DFT results

cubic LiPt2Be (Fm-3m) / r²SCAN / volume: 11.6 Å³/atom
orthorhombic KNi2F7 (Imma) / r²SCAN+U / volume: 13.4 Å³/atom
NH4Br phase IV / r²SCAN+rVV10 / volume: 10.6 Å³/atom; vs experiment: volume = 10.67 Å³/atom (diffraction)
cubic Fe3PdB (Pm-3m) / r²SCAN / volume: 12.1 Å³/atom